Calculated properties

DFT (r2SCAN) predicts that DyZr3N2 (P63/mmc) (remark: 4f moments left out) has a net magnetic moment μ of 0.00 μ_B/atom.
DFT (r2SCAN) gives Ba3Y2F12 (P4/mbm) a F_vib(50 K) of 41 meV per atom, a F_vib(100 K) of 37 meV per atom, a F_vib(200 K) of 22 meV per atom, a F_vib(298 K) of -4 meV per atom, a F_vib(600 K) of -123 meV per atom and a F_vib(1000 K) of -340 meV per atom.
DFT (r2SCAN) gives the (110) face of tetragonal PtOsZr2Sb2 (I-42d, tetragonal) a surface energy σ of 1.70 J/m^2.
r2SCAN + SOC gives holes in orthorhombic PtTaS5 (Cmcm, orthorhombic) (remark: The undoped crystal's own electrons and holes change the coefficient by 10 μV/K or more up to 10²⁰ per cm³ at 300 K, up to 10²¹ at 600 K and up to 10²¹ at 900 K, and the second set's often at heavier doping and lower temperature too. Those values hang on the overlap, and on giving electrons and holes the same relaxation time. r2SCAN can close a real gap. HSE06 gives these bands no gap) a thermoelectric power (TEP) at 600 K with doping of 1e+21 per cubic centimetre of 12 μV/K.
SOGGA11 predicts that tetragonal CuAuCa4 (I422, tetragonal) has a volume per atom of 31.9 Å3/atom.
r2SCAN+rVV10 predicts that tetragonal In4KI5 (I4/m, tetragonal) has an energy above the convex hull of 53 meV per atom, a cohesive energy (E_coh) of 2.58 eV/atom, a volumetric mass density of 4.55 g/cm^3 and a DFT+SOC formation energy of -0.687 eV/atom.
r2SCAN+rVV10 and r2SCAN predicts that monoclinic ordered Hf0.5Ti0.5S2 (C2/m, monoclinic) has a Fröhlich electron-phonon coupling parameter for holes of 1.82, a hole polaron binding energy of 60 meV and an average LO phonon energy of 30 meV.
AM05 predicts that tetragonal Pt9MnHf2 (P4/mmm, tetragonal) (ferromagnetic) has a net magnetic moment μ of 0.37 μ_B/atom.
DFT (r2SCAN) predicts that the (110) face of tetragonal Fe5B3 (I4/mcm, tetragonal) (outermost layer B, subsurface Fe4B2) has a work function φ of 5.06 eV.
DFT (r2SCAN) predicts that tetragonal ordered SnAs0.8P0.2 (I4/mmm, tetragonal) (remark: metallic, and in good metals electrons carry most of the heat) has a Pugh's ductility index (B/G) of 1.68, a speed of longitudinal sound waves of 4.48 km s⁻¹, a speed of sound (transverse waves) of 2.58 km s⁻¹, an average elastic wave velocity v_m of 2.86 km s⁻¹, a T_Debye of 298 K and an amorphous limit of the lattice thermal conductivity of 0.66 W/(m·K).
MACE-MPA-0 (machine-learned potential) predicts that orthorhombic Pd3Se (Cmcm, orthorhombic) has a volume per atom of 16.6 Å3/atom.
hybrid DFT (HSE06) predicts that the Ge vacancy (VGe) in monoclinic GeTa2O6 (Cc, monoclinic) has a (-1/0) defect level above the top of the valence band of 0.91 eV, a (-1/0) defect level below the bottom of the conduction band of 2.39 eV, a (-2/-1) defect level above the top of the valence band of 0.99 eV and a (-2/-1) defect level below the bottom of the conduction band of 2.31 eV.
DFT (r2SCAN) gives tetragonal Re3V2Ti (P4/mmm, tetragonal) a CIELAB lightness L* of 78, an a* of 0.00, a b* of 1 and a CIELAB chroma of 1.
In the lab, unstrained CdTe (F-43m) shows a highest zone-centre phonon of 141 cm⁻¹ (Raman scattering). DFT (PBEsol) predicts that zinc-blende CdTe (F-43m) (+1% uniaxial strain along [001]) (remark: without LO-TO splitting) has a highest-frequency Γ mode without LO–TO splitting of 142 cm-1.
HSE06 + SOC gives the Cd0.8125Zn0.1875Se/Cd0.9375Zn0.0625Se heterojunction, coherently strained to (001)-oriented ZnTe a conduction band lineup (Cd0.9375Zn0.0625Se measured from Cd0.8125Zn0.1875Se) of -0.051 eV, a valence band lineup (Cd0.8125Zn0.1875Se measured from Cd0.9375Zn0.0625Se) of 0.013 eV, a calculated band gap of Cd0.8125Zn0.1875Se of 1.456 eV and a calculated band gap of Cd0.9375Zn0.0625Se of 1.418 eV.
r2SCAN+rVV10 predicts that C26H46Si2 (P-1) has an average net Bader charge per Si atom of 2.97 e and an average net Bader charge per C atom of -0.24 e.
DFT (r2SCAN) predicts that the C-Be pair (CB–BeB) in c-BN has a binding energy of the complex (> 0 is attractive) for Be_B′ + C_B^• ⇌ (Be_B-C_B)^× of 0.80 eV and a binding energy of the complex (> 0 is attractive) for Be_B′ + C_B′ ⇌ (Be_B-C_B)′′ of -0.21 eV.
r2SCAN+rVV10 gives monolayer PtSe2 on Sb(01-12) a work of separation without relaxation of 0.402 J/m^2, an interlayer spacing at the contact of 3.12 Å, a contact work function of 4.28 eV and a shift of the vacuum level caused by the 2D overlayer of 0.457 eV.
AK13 predicts that orthorhombic CuLi4NF2 (Immm, orthorhombic) has a mean electronic dielectric constant ε_∞ of 3.362 and a n_avg (long-wavelength limit, mean over directions) of 1.833.
r2SCAN+U predicts that trigonal PuCr2Ba3O9 (P-3m1, trigonal) has a ΔH_f of -2.89 eV/atom.
DFT (r2SCAN) predicts that rhombohedral Ru4FeV3 (R-3m, rhombohedral) (remark: metallic, and in good metals electrons carry most of the heat) has a Pugh's ductility index (B/G) of 2.53, a speed of longitudinal sound waves of 6.35 km s⁻¹, a speed of sound (transverse waves) of 3.23 km s⁻¹, an average elastic wave velocity v_m of 3.62 km s⁻¹, a T_Debye of 455 K and an amorphous limit of the lattice thermal conductivity of 1.3 W/(m·K).
DFT (r2SCAN) gives monoclinic Sc5Au3Ag2O10 (C2/m, monoclinic) an energy above the convex hull of competing phases of 12 meV per atom and a cohesive energy (E_coh) of 5.69 eV/atom.
r2SCAN+rVV10 gives trigonal Sn2SiSSe5 (P3m1, trigonal) a directional harmonic mean hole mass ⟨1/m_h*⟩⁻¹ of 0.560 m0.
r2SCAN+rVV10 gives rhombohedral VTe2 (R3m, rhombohedral) an electric field gradient V_zz at V of -5.07 ×10²¹ V/m², an asymmetry parameter of the electric field gradient at V of 0.00, an unsigned quadrupole coupling constant (QCC) of V of 6.37 MHz and a max. NQR freq. (V) of 1.36 MHz.